CF-type CaAl2O4
functional: HSE
volume: 9.4 Å³ per atom
experimental value: CaAl2O4 (P21/c): volume = 12.76 Å³/atom (diffraction)

MgAgCl3 (space group P-31m, no. 162)
functional: SevenNet-0 (machine-learned potential)
remark: doubtful: it relaxed to a cell whose proportions differ from the given one's by over 8%
volume: 26.2 Å³ per atom